DFT results

Crystal	Symmetry	System	Theory	Remark	Result	observed
Ba3WO6	Fm-3m	(111) surface	r²SCAN	perhaps lowered by a distortion	specific surface energy 0.51 J/m^2	-
rock-salt ScS	Fm-3m	-	PBEsol	-	electron mean free path at 300 K 3.131 nm	-
SrZn5	P6/mmm	-	r2SCAN+rVV10	-	magnetic moment 0.00 μB per atom	-
WOCl2	C2/m	-	r2SCAN+rVV10	-	crystallographic density D<sub>x</sub> 5.94 g/cm³; E<sub>hull</sub> (compound itself excluded from the hull) -17 meV atom⁻¹; cohesive energy (E<sub>coh</sub>) 4.99 eV/atom; density of states at the Fermi energy 0.26 per eV per atom	WOCl2 (monoclinic): density 5.92 g/cm³
B1 CaS	-	under 3 GPa pressure	PBEsol	-	C44 33.82 GPa; VRH Poisson's ratio 0.242; speed of sound (longitudinal, polycrystalline) 6.951 km s⁻¹; isotropic aggregate V<sub>S</sub> 4.055 km s⁻¹; Debye temperature from elastic wave velocities 482.1 K	-
LiGd2Cu	Fm-3m	-	PBE	-	heat of formation -0.04 eV/atom	-
beta-CSi	-	-	PET-OMAD-S (machine-learned potential)	-	bulk modulus K 213 GPa	bulk modulus 221 GPa (zinc-blende (B3, 3C), powder, 300 K, in situ synchrotron XRD)
SnIBr	Pnma	-	r2SCAN+rVV10	-	Raman shift of the most intense peak 117 cm⁻¹; Raman scattering efficiency of the strongest peak above 50 cm⁻¹ 2188.2 10⁻⁹ per cm and steradian; total Raman scattering efficiency above 50 cm⁻¹ (excluding LO modes) 8950.9 10⁻⁹ per cm and steradian; integrated intensity of the strongest Raman peak relative to the total above 50 cm⁻¹ (LO modes excluded) 24 %; highest Γ-point phonon frequency without LO–TO splitting 165 cm⁻¹	-
BIr<sub>3</sub>Ti	Pm-3m	-	r²SCAN	-	crystallographic density D<sub>x</sub> 15.54 g/cm³; E<sub>hull</sub> (compound itself excluded from the hull) 321 meV atom⁻¹; cohesive energy (E<sub>coh</sub>) 6.85 eV/atom; density of states at the Fermi energy 0.68 per eV per atom	-
ReTc<sub>3</sub>	P-6m2	-	PBEsol with the coupling to phonons	-	electronic heat capacity coefficient γ<sub>el</sub> 11.61 mJ/(mol K²)	-
SbTl<sub>3</sub>	R-3c	-	r²SCAN	-	E<sub>hull</sub> (compound itself excluded from the hull) 40 meV atom⁻¹; density of states at the Fermi energy 0.47 per eV per atom	-
AgCu<sub>3</sub>I<sub>4</sub>	P-43m	-	PBE	-	heat of formation -0.27 eV/atom	-
O<sub>6</sub>RuSbV	P4<sub>2</sub>nm	-	r²SCAN	-	crystallographic density D<sub>x</sub> 6.31 g/cm³; cohesive energy (E<sub>coh</sub>) 5.17 eV/atom; density of states at the Fermi energy 0.22 per eV per atom	-
FrRaBiThO₆	P4₂/mmc	-	r²SCAN	-	crystallographic density D<sub>x</sub> 9.34 g/cm³; E<sub>hull</sub> (compound itself excluded from the hull) 13 meV atom⁻¹	-
trirutile-type LiMoNbO<sub>6</sub>	-	-	r²SCAN	-	atomic volume 11.2 Å3/atom	-
CuRbTe<sub>3</sub>Ti	P2<sub>1</sub>/m	-	r2SCAN+rVV10	-	crystallographic density D<sub>x</sub> 5.46 g/cm³; cohesive energy (E<sub>coh</sub>) 3.71 eV/atom	-
GePtZr	F-43m	under 12 GPa pressure	PBEsol	without LO-TO splitting	maximum zone-center phonon frequency (no LO-TO splitting) 240 cm⁻¹	-
Bi<sub>3</sub>IrRh<sub>2</sub>Zr<sub>3</sub>	P3m1	start: r²SCAN	GW (G₀W₀@r2SCAN)	-	calculated band gap 1.27 eV	-
BrF<sub>4</sub>KSn<sub>2</sub>	P4/mmm	-	r²SCAN	-	heat of formation -2.29 eV/atom	-
CaF<sub>2</sub>	Fm-3m	under 20 GPa pressure	PBEsol	-	lattice constant a 5.147 angstrom; crystallographic density D<sub>x</sub> 3.804 g/cm³; average nearest-neighbour interatomic distance 2.229 angstrom; min. Ca–1NN distance 2.229 angstrom; maximum first-shell bond length around calcium 2.229 angstrom; volumetric strain -14.69 %	CaF2 (Fm-3m) at ambient pressure: a = 5.45 Å; CaF2 (cubic, Fm-3m) at ambient pressure: density 3.18 g/cm³ (293 K)
Bi4SbAs3	R3m	-	RPBE+D3	doubtful: it includes the strain energy of another functional's geometry	ΔE<sub>mix</sub> vs. R3m BiSb and R3m BiAs 18.50 meV atom⁻¹	-
alpha-OSn	P4/nmm	two-dimensional (2D) nanosheet, 1L	vdW-DF-cx	-	energy of cleavage 0.55 J/m^2	-
orthorhombic tridymite (O<sub>2</sub>Si)	C222<sub>1</sub>	uniaxial strain ε = +1% along [001]	PBEsol	-	calculated minimum direct energy gap 5.564 eV	unstrained O2Si (P42/mnm): optical gap 8.75 eV (single crystal, 290 K, optical absorption threshold)
CdHIS	Pmn2<sub>1</sub>	-	HSE06	-	calculated E<sub>g</sub>^dir 2.45 eV	-
Ca3Au4P4	P-3m1	-	r2SCAN+rVV10	-	minimum plasma energy over polarizations 0.77 eV; solar absorption efficiency of a flat surface 53 %; plasmonic FOM (−Re ε/Im ε) at 633 nm 0.00; reflectance at 633 nm 33 %	-
IrLaSn	Pnma	-	r²SCAN	-	atomic volume 23.3 Å3/atom	-
NTaV	P4/nmm	-	PET-OMAD-S (machine-learned potential)	-	atomic volume 11.3 Å3/atom	-
Ca<sub>2</sub>N	R-3m	(0001)-plane biaxial strain: +1.5%	revPBE	-	ρλ perpendicular to the c-axis 22.63 10⁻¹⁶ Ω m²; out-of-plane (c-axis) ρλ product 302.4 10⁻¹⁶ Ω m²; E(ε) − E(0) 4.437 meV atom⁻¹; average in-plane normal stress (+ tensile, − compressive) 1.893 GPa	-
O<sub>12</sub>SiTa<sub>4</sub>	I-4	temperature: 1200	PET-MAD corrected by r2SCAN, by classical dynamics at 300 K	-	linear CTE at 300 K (MD, DFT-corrected potential) 4.0 10⁻⁶/K	-
LaNi<sub>4</sub>Si	Cmmm	-	PBE	-	crystallographic density D<sub>x</sub> 7.67 g/cm³; E<sub>hull</sub> (compound itself excluded from the hull) -31 meV atom⁻¹; cohesive energy (E<sub>coh</sub>) 5.17 eV/atom; density of states at the Fermi energy 0.70 per eV per atom	-
Li<sub>2</sub>MgSb<sub>2</sub>Sr	P3m1	-	r2SCAN, of the electrons alone, at long wavelengths	-	RI 2.983; Δn 0.037	-
HfSSe	P3m1	sheet, 2 layers	LDA	-	energy of cleavage 0.31 J/m^2	-